First-principles data

CoF2 in P42/mnm, -2.4% biaxial strain in the (001) plane / PET-OMat-S (machine-learned potential) / volume: 11.8 Å³/atom [experiment: unstrained CoF2 (P42/mnm): volume = 11.69 Å³/atom (diffraction)]
NaKSiO3 in P21, site: K / r2SCAN+U ΔSCF estimate (by force constants at a structure that a learned potential relaxed and DFT didn't) / estimated Stokes shift of Eu²⁺: 0.68 eV / estimated width of Eu²⁺'s emission band at 300 K: 330 meV
Pd2ScB in P6222 / DFT (r2SCAN) / volume: 14.9 Å³/atom
C15 Rh2Sm / DFT (PBE) / shear modulus: 58 GPa / Young's modulus: 153 GPa
ordered Ti0.25Zr0.75N in P4/mmm / DFT (PBEsol) / density: 6.956 g/cm³ / mean distance to the nearest neighbour: 2.183 Å / lattice constant a: 3.177 Å / lattice constant c: 8.932 Å / mean distance from the Ti site to its 6 nearest neighbours: 2.218 Å
PbCa3S4 in Pmmm / a calculation of effective masses (r2SCAN on HSE06's structure, without spin-orbit coupling) / hole mass in the lightest direction: 0.188 mₑ / hole mass in the heaviest direction: 1.099 mₑ / holes' distance to the next band at their edge: 1.43 eV
ordered Sc0.5Al0.5N in R-3m / DFT (PBEsol) / bulk modulus: 233 GPa
WSnCu6S8 in P-4m2 / hybrid DFT (HSE06) / calculated least direct gap: 0.61 eV
In3As2Sb in I-4m2 / DFT (LDA) / shear modulus (Hill average): 25.81 GPa / Young's modulus (Hill average): 67.13 GPa / elastic constant C11: 96.15 GPa / elastic constant C12: 27.89 GPa / elastic constant C13: 44.67 GPa / elastic constant C33: 77.98 GPa
CoVSi in Pnma / DFT (PBE) / density: 6.34 g/cm³ / energy above competing phases: -90 meV/atom / cohesive energy: 5.59 eV/atom / states at Fermi level: 0.37 per eV per atom
La3YO6 in P3m1 / DFT (r2SCAN) / formation energy: -3.71 eV/atom
PdRhH2 in R-3m / DFT (r2SCAN) / highest vibration at Γ, without the longitudinal shift: 725 cm⁻¹ / lowest optical vibration: 63 cm⁻¹ / frequency of H in step with its own copies: 552 cm⁻¹
MnLi2Se2 in Pmma / r2SCAN+rVV10 / density: 3.61 g/cm³ / energy above competing phases: 47 meV/atom / cohesive energy: 3.60 eV/atom
NiB in Cmcm, +2% isotropic strain within the (001) plane / rev-vdW-DF2 / density of states within about 0.2 eV of the Fermi level: 0.308 states/eV per atom / mean Fermi velocity: 4.280 10⁵ m/s / energy relative to the unstrained cell: 8.264 meV/atom / mean in-plane stress, positive in tension: 8.142 GPa
shandite-type Sn2Ni3S2 / r2SCAN, from the Fermi surface / mean plasma frequency: 3.34 eV
AlNaS2 in I-42d / r2SCAN, of the electrons alone, at long wavelengths / birefringence: 0.003 / refractive index: 1.950
NaIO4 in P21/c / DFT (r2SCAN) / calculated band gap: 1.72 eV
Al2OsTc in P4/nmm / phonons alone in r2SCAN, at 300 K / mean free path of electrons at 300 K in r2SCAN: 7.4 nm
Mn2CrTaO6 in R3 / hybrid DFT (HSE06) / band gap by HSE06: 4.19 eV
Zn2MgSeTe2 in I-4m2 / DFT (PBEsol) (remark: without LO-TO splitting) / highest zone-center phonon: 298 cm-1
TiNiSi4 in R-3m, (11-20) surface, 3.6 Å film / DFT (PBEsol) / density of states within about 0.2 eV of the Fermi level: 0.493 states/eV per atom
PbF4 in I4/mmm, 2D form, 2L / PET-OMat-S+D3(BJ) (machine-learned potential) / cleavage energy: 0.36 J/m2
RhMoP in Pnma / DFT (r2SCAN) / formation energy: -0.64 eV/atom
TaO(AsO4) in Cc / DFT (r2SCAN) / density: 5.87 g/cm³ / energy above competing phases: -46 meV/atom / cohesive energy: 5.79 eV/atom
GaP in R-3m, +1.2% isotropic strain within the (0001) plane / DFT (PBEsol) (remark: doubtful) / static dielectric constant: 14.0 [experiment: unstrained GaP (zincblende, F-43m): static permittivity = 11.1 (298 K)]
CoCrS2Br2 in Pmm2, sheet, 1 layer / rVV10 / cleavage energy: 0.34 J/m2
ThTe2Br2 in P-1, gap: HSE06, wavelength: 589, thickness: 500 / r2SCAN with independent particles and HSE06's gap, where absorption reaches 1 per μm (remark: by direct transitions alone, 0.11 eV above the indirect gap) / photon energy at which absorption reaches 1 per μm: 1.89 eV
Zn2Rh3Y in P6/mmm / DFT (r2SCAN) / highest vibration at Γ, without the longitudinal shift: 299 cm⁻¹ / lowest optical vibration: -40 cm⁻¹
VH2BO5 in Cc / DFT (r2SCAN) / density: 2.99 g/cm³ / cohesive energy: 5.30 eV/atom
niggliite (SnPt) / PET-MAD-S 1.6 (machine-learned potential) / lowest optical phonon at the zone centre (negative if imaginary): 80.89 cm⁻¹
AgIn3As2Te2 in P-4m2 / r2SCAN+rVV10 / magnetic moment: 0.00 μB/atom
Mg2HfTiO6 in R3 / DFT (r2SCAN) / electronic permittivity by r2SCAN: 4.06